Calculated properties

We ran DFT-PBEsol on the (11$\bar{2}$0) facet of WMoN in R3m, #160 (4.3 Å film) and found that its theoretical band gap is 0.00 eV. When Hg$_2$Zn$_2$(SO$_4$)$_3$ in C2/c, #15 is calculated with DFT-r2SCAN, the theoretical band gap is 3.13 eV. We ran DD-r2SCANH with spin-orbit coupling on CsCu$_3$Se$_2$ in P$\bar{3}$m1, #164 and found that its theoretical band gap is 2.84 eV. When γ-LiV$_2$O$_5$ is calculated with r2SCAN+U, the theoretical band gap is 1.07 eV. When YIrGa$_2$ in Cmcm, #63 is calculated with DFT-r2SCAN, the theoretical band gap is 0.00 eV. When YScPb in I4/mmm, #139 is calculated with DFT (LDA), the theoretical band gap is 0.00 eV. When AlB2-type TaB$_2$ is calculated with revPBE, the theoretical band gap is 0.00 eV. When it is measured, the band gap is 0 eV (metallic, no gap). We ran HSE06@PBE on a 2D slab of YCl$_3$ in C2/m, #12 (2 layers) and found that its theoretical band gap is 6.40 eV. When zinc-blende ZnSe in F-43m is calculated with GW (G₀W₀@PBE), the theoretical band gap is 2.36 eV. Experimentally, it has a band gap of 2.7 eV (bulk). We ran GW (G₀W₀@PBE) on SrCaF$_4$ in R$\bar{3}$m, #166 and found that its theoretical band gap is 10.26 eV. When CuAu-ordered Ga$_2$PAs in P$\bar{4}$m2, #115 (+1.5% biaxial strain in the (001) plane) is calculated with PBE0@PBE, the theoretical band gap is 2.35 eV. When unstrained Ga2PAs (alloy, F-43m) is measured, the band gap is 2.0 eV (300 K). We ran rev-vdW-DF2 on AgAuBr4 in P21/c and found that its theoretical band gap is 0.50 eV. When Rb$_2$Zn$_3$SiP$_4$ in C222, #21 is calculated with DD-r2SCANH with spin-orbit coupling, the theoretical band gap is 1.66 eV. We ran DFT-PBEsol on PtTlBi in F$\bar{4}$3m, #216 and found that its theoretical band gap is 0.00 eV. When hexagonal WC in P$\bar{6}$m2, #187 is calculated with r2SCAN+rVV10, the theoretical band gap is 0.00 eV. In the lab, WC (P-6m2) shows a band gap of 0 eV (a metal, no gap). We ran HSE06@PBE on Cd3SeTe2 in P3m1 (-2.4% uniaxial strain along [0001]) and found that its theoretical band gap is 1.13 eV. We ran WC on FeP2 in Pnnm (on the lattice of RuP2) and found that its theoretical band gap is 0.31 eV. As measured, unstrained FeP2 (C18, Pnnm) has a band gap of 0.4 eV. We ran DFT-HSE06 on Cs$_3$Pb$_2$F$_7$ in Pc, #7 and found that its theoretical band gap is 4.95 eV. When KBe$_2$AsSe in I4mm, #107 is calculated with rev-vdW-DF2, the theoretical band gap is 1.94 eV. We ran DFT-r2SCAN on ThV$_2$Al$_{20}$ in Fd$\bar{3}$m, #227 and found that its theoretical band gap is 0.00 eV. When K$_4$MgZnSn$_2$ in C2/m, #12 is calculated with DFT-HSE06, the theoretical band gap is 0.53 eV. When ZnBr$_2$ in P3$_1$21, #152 is calculated with GW (G₀W₀@r2SCAN), the theoretical band gap is 5.62 eV. We ran GW (G₀W₀@r2SCAN) on BaBe3O4 in P6322 and found that its theoretical band gap is 6.73 eV. When TiNF in F$\bar{4}$3m, #216 (on the lattice of ZrNF) is calculated with DFT-PBEsol, the theoretical band gap is 1.37 eV. We ran DFT-HSE06 on SrCaSi in Pnma and found that its theoretical band gap is 0.83 eV. When MgZnSe$_2$ in R$\bar{3}$m, #166 (+3.38% shear strain between [11-20] and [0001]) is calculated with HSE06@PBE, the theoretical band gap is 1.14 eV. When Y(OH)F$_2$·H$_2$O in Pnma, #62 is calculated with r2SCAN+rVV10, the theoretical band gap is 6.67 eV. When Ca$_2$PdSiC$_6$ in P$\bar{6}$m2, #187 is calculated with DFT-r2SCAN, the theoretical band gap is 0.00 eV. We ran DFT-HSE06 on Cd2SiO4 in Fddd and found that its theoretical band gap is 3.22 eV. We ran DFT-r2SCAN on LN-type ZnTiO$_3$ and found that its theoretical band gap is 3.28 eV. In experiments on ZnTiO3 (R-3), the band gap is 3.1 eV. When NaAl(SO$_4$)$_2$ in C2, #5 is calculated with DFT-HSE06, the theoretical band gap is 7.35 eV. We ran HSE06@PBE on GaAlN$_2$ in R$\bar{3}$m, #166 and found that its theoretical band gap is 3.61 eV.